Calculated properties

Calculations on B1 table salt with GGA-PBEsol yield a speed of sound (longitudinal, polycrystalline) of 4.581 km s⁻¹, an aggregate shear-wave velocity V$_{S}$ of 2.631 km s⁻¹ and a Debye temperature from elastic wave velocities of 310.1 K. As measured, it has a longitudinal speed of sound of 4.5 km/s (halite, isotropic polycrystal average), a transverse speed of sound of 2.71 km/s (rock salt) and a Debye temperature of 321 K (from elastic constants at 4.2 K).
Calculations on rhombohedral MgZnO$_{2}$ (R$\bar{3}$m) ([1$\bar{1}$00] axis strained uniaxially by +0.8%) with GGA-PBEsol yield a speed of sound (longitudinal, polycrystalline) of 7.294 km s⁻¹, an aggregate shear-wave velocity V$_{S}$ of 3.974 km s⁻¹ and a Debye temperature from elastic wave velocities of 621.6 K.
Calculations on Ca3NP (Pm-3m) with GGA-PBE yield a speed of sound (longitudinal, polycrystalline) of 7.194 km s⁻¹, an aggregate shear-wave velocity V$_{S}$ of 4.545 km s⁻¹ and a Debye temperature from elastic wave velocities of 539.0 K.
With PET-MAD-S 1.6 (machine-learned potential), we obtain for CsCl-type LuAu a speed of sound (longitudinal, polycrystalline) of 3.060 km s⁻¹, an aggregate shear-wave velocity V$_{S}$ of 1.455 km s⁻¹ and a Debye temperature from elastic wave velocities of 175.7 K.
With GGA-PBEsol, we obtain for half-Heusler LiCdN (F$\bar{4}$3m) a speed of sound (longitudinal, polycrystalline) of 4.815 km s⁻¹, an aggregate shear-wave velocity V$_{S}$ of 2.240 km s⁻¹ and a Debye temperature from elastic wave velocities of 323.9 K.
Calculations on cubic indium(III) arsenide (F$\bar{4}$3m) with GGA-PBEsol yield a speed of sound (longitudinal, polycrystalline) of 4.026 km s⁻¹, an aggregate shear-wave velocity V$_{S}$ of 2.154 km s⁻¹ and a Debye temperature from elastic wave velocities of 235.1 K. Experiment gives it a longitudinal speed of sound of 4.35 km/s, a transverse speed of sound of 2.35 km/s and a Debye temperature of 249 K (bulk value).
Calculations on zincblende SiGe (F$\bar{4}$3m) with GGA-PBE yield a speed of sound (longitudinal, polycrystalline) of 6.264 km s⁻¹, an aggregate shear-wave velocity V$_{S}$ of 3.824 km s⁻¹ and a Debye temperature from elastic wave velocities of 448.0 K.
Calculations on zincblende zinc(II) selenide ((001) biaxial strain, ε = +1%) with GGA-PBEsol yield a speed of sound (longitudinal, polycrystalline) of 4.368 km s⁻¹, an aggregate shear-wave velocity V$_{S}$ of 2.319 km s⁻¹ and a Debye temperature from elastic wave velocities of 273.4 K. Experimentally, unstrained ZnSe (F-43m) has a longitudinal speed of sound of 4.58 km/s, a transverse speed of sound of 2.46 km/s and a Debye temperature of 271 K (calorimetric, low-temperature heat capacity).
Calculations on Y3MgTl2 (P-3m1) with DFT-LDA yield a speed of sound (longitudinal, polycrystalline) of 3.720 km s⁻¹, an aggregate shear-wave velocity V$_{S}$ of 1.997 km s⁻¹ and a Debye temperature from elastic wave velocities of 226.7 K.
Calculations on cubic NbW$_{3}$ (Fm$\bar{3}$m) with GGA-PBE yield a speed of sound (longitudinal, polycrystalline) of 5.169 km s⁻¹, an aggregate shear-wave velocity V$_{S}$ of 2.749 km s⁻¹ and a Debye temperature from elastic wave velocities of 359.3 K.
Calculations on TiSiC2 (P-4m2) (-2% biaxial strain in the (110) plane) with GGA-PBEsol yield a speed of sound (longitudinal, polycrystalline) of 9.066 km s⁻¹, an aggregate shear-wave velocity V$_{S}$ of 4.413 km s⁻¹ and a Debye temperature from elastic wave velocities of 656.1 K.
Calculations on rocksalt calcium sulphide with GGA-PBEsol yield a speed of sound (longitudinal, polycrystalline) of 6.621 km s⁻¹, an aggregate shear-wave velocity V$_{S}$ of 3.964 km s⁻¹ and a Debye temperature from elastic wave velocities of 463.8 K.